Computed values

Ga<sub>2</sub>PN (space group P3m1, no. 156) / GGA-PBEsol / density of states within about 0.2 eV of the Fermi level: 0.086 states/eV per atom / shear modulus (Hill average): 56.83 GPa / Young's modulus (Hill average): 145.7 GPa / elastic constant C11: 179.6 GPa / elastic constant C12: 79.80 GPa / elastic constant C13: 58.81 GPa
P<sub>2</sub>Se<sub>2</sub>S (space group P1, no. 1) / r2SCAN+D4 / lowest optical vibration at Γ: 41 cm⁻¹ / highest vibration at Γ, with the longitudinal shift: 468 cm⁻¹
Nb2Mo (space group P-3m1) / PET-MAD-S 1.6 (machine-learned potential) (remark: without LO-TO splitting) / highest zone-center phonon: 169 cm-1
Ge4Bi3SbTe10 (space group Pm) / GGA-PBEsol (remark: doubtful) / formation energy: -0.09 eV/atom
palladium / GGA-PBEsol / shear modulus (Hill average): 51.30 GPa / Young's modulus (Hill average): 142.1 GPa / elastic constant C11: 243.3 GPa / elastic constant C12: 186.1 GPa / elastic constant C44: 75.82 GPa / Poisson's ratio (Hill average): 0.385 [experiment: shear modulus 43 GPa (polycrystal), Young's modulus 124 GPa (in tension), C11 227 GPa (cubic, single crystal, 298 K, adiabatic), C12 176 GPa (single crystal, 300 K), C44 71.73 GPa (single crystal, 300 K), Poisson's ratio 0.39 (polycrystal, 295 K)]
Ca<sub>5</sub>Sb<sub>2</sub>O<sub>2</sub> (space group I4/mmm, no. 139) / r²SCAN / electron effective mass: 0.21 m_e
SnGeI4F4 (space group Cmmm) / r2SCAN+rVV10 / density: 4.79 g/cm³ / energy above competing phases: 116 meV/atom / cohesive energy: 3.09 eV/atom
ZrMnAs (space group P-62m, no. 189) / r²SCAN / density: 7.32 g/cm³ / energy above competing phases: 26 meV/atom / cohesive energy: 4.79 eV/atom / states at Fermi level: 0.51 per eV per atom
MnFeB<sub>2</sub> (space group P2<sub>1</sub>/m, no. 11) / r²SCAN / largest atomic moment: 2.17 μB / magnetisation: 1.48 T / size of the spin polarisation at Fermi level: 17 % / lead of parallel spins over the best other order: 59 meV per magnetic atom [experiment: MnFeB2 (alloy, Pnma): saturation moment per atom 0.6816 μB (magnetometry)]
CuPt-type In<sub>0.5</sub>Al<sub>0.5</sub>P / GGA-PBE / volume: 23.5 Å³/atom
MoSSe (space group P3m1), +3% biaxial strain in the (0001) plane / PBE+rVV10L / calculated smallest direct gap: 0.605 eV
Gd<sub>3</sub>SiSe<sub>2</sub> (space group Immm, no. 71) / r2SCAN+rVV10 / density: 7.31 g/cm³ / energy above competing phases: -6 meV/atom / cohesive energy: 5.58 eV/atom / states at Fermi level: 0.31 per eV per atom
Mg2CoMn3O6 (space group C2/m) / r2SCAN+U / density: 5.00 g/cm³ / energy above competing phases: 23 meV/atom
ordered Hg<sub>0.5</sub>Zn<sub>0.5</sub>S (space group P6<sub>3</sub>mc, no. 186), at 3 GPa / GGA-PBE / calculated band gap: 0.44 eV
Zr<sub>4</sub>Al<sub>3</sub>C<sub>6</sub> (space group P6<sub>3</sub>/mmc, no. 194), +3% uniaxial strain along [0001] / MACE-MPA-0 (machine-learned potential) / energy relative to the unstrained cell: 10.80 meV/atom / uniaxial stress, positive in tension: 9.211 GPa
scacchite (manganese(II) chloride) (space group R-3m, no. 166), u: 5.8, double counting: following, kelvin: 600 / PBEsol+DMFT at 600 K with U = 5.8 eV / magnetic ions' share of the states at the poorer edge of the gap by DMFT, taken as 0 if there is no gap or a wide band sets it: 51 %
yttrium hexaboride (space group Pm-3m, no. 221) / GGA-PBEsol (remark: without LO-TO splitting) / highest zone-center phonon: 1369 cm-1
vanadium(II) chloride (space group Fm-3m, no. 225) / r²SCAN / density of states within about 0.2 eV of the Fermi level: 0.858 states/eV per atom / mean Fermi velocity: 1.731 10⁵ m/s / spin polarisation near the Fermi level: 100 % / largest spin moment on one atom: 2.755 μB
AlB2-type yttrium diboride / GGA-PBEsol / elastic constant C33: 348.1 GPa / elastic constant C44: 171.5 GPa / Poisson's ratio (Hill average): 0.146 / longitudinal speed of sound in a polycrystal: 8.642 km/s / transverse speed of sound in a polycrystal: 5.566 km/s / elastic Debye temperature: 798.6 K
ordered In<sub>0.75</sub>Ga<sub>0.25</sub>As (space group P-4m2, no. 115) / HSEsol / calculated smallest direct gap: 0.441 eV [experiment: In0.75Ga0.25As (alloy, F-43m): band gap 0.57 eV (13 K, photoluminescence)]
MoSiC2 (space group R3m) / r²SCAN / density: 5.296 g/cm³ / mean distance to the nearest neighbour: 1.929 Å / lattice constant a: 3.105 Å / lattice constant c: 16.68 Å / mean distance from the Mo site to its 4 nearest neighbours: 2.047 Å
ReRu<sub>2</sub>Rh<sub>2</sub>Ir<sub>3</sub> (space group Cmmm, no. 65) / GGA-PBE / formation energy: -0.05 eV/atom
TaNCl (space group Pmmn, no. 59) / r2SCAN+rVV10 / density: 7.37 g/cm³ / energy above competing phases: 70 meV/atom / cohesive energy: 6.24 eV/atom / states at Fermi level: 0.31 per eV per atom
YZrCo<sub>6</sub>B<sub>4</sub> (space group P6/mmm, no. 191) / AM05 (remark: doubtful: it includes the strain energy of another functional's geometry) / energy of mixing from YCo3B2 and ZrCo3B2 in the P6/mmm structure: 6.781 meV/atom
LiScNi<sub>6</sub>C<sub>2</sub> (space group Fm-3m, no. 225) / GGA-PBE / volume: 11.1 Å³/atom
iron palladium (space group I4<sub>1</sub>/amd, no. 141) / r²SCAN / largest atomic moment: 3.27 μB / magnetisation: 1.49 T / size of the spin polarisation at Fermi level: 75 % / lead of parallel spins over the best other order: 85 meV per magnetic atom [experiment: FePd (CuAuI type, P4/mmm): ordered moment 2.85 μB (for Fe); FePd (P4/mmm): saturation magnetisation 1.382 T]
hafnium nitride bromide (space group Pmmn, no. 59) / GGA-PBE / formation energy: -1.66 eV/atom
monoclinic yttrium nickelate perovskite, double counting: following, kelvin: 600 / PBEsol+DMFT at 600 K, paramagnetic / gap of the paramagnet by DMFT: 0.9 eV / paramagnet's largest lasting local moment along one axis by DMFT: 1.6 μB / largest instantaneous local moment along one axis by DMFT: 1.76 μB
hexagonal graphite (carbon), nanosheet, 3 layers / rev-vdW-DF2 / cleavage energy: 0.39 J/m2
CaAgSb (space group Pnma, no. 62) / GGA-PBE / density: 5.89 g/cm³ / energy above competing phases: 8 meV/atom / cohesive energy: 3.08 eV/atom / states at Fermi level: 0.02 per eV per atom
BaIn<sub>3</sub>Sn (space group I4mm, no. 107), wavelength: 250, thickness: 10 / PBEsol, for the best-conducting or the mean polarisation / energy of the lowest plasmon for the best-conducting or the mean polarisation: 10.40 eV
potassium perrhenate (space group I4<sub>1</sub>/a, no. 88) / HSE / calculated least direct gap: 5.62 eV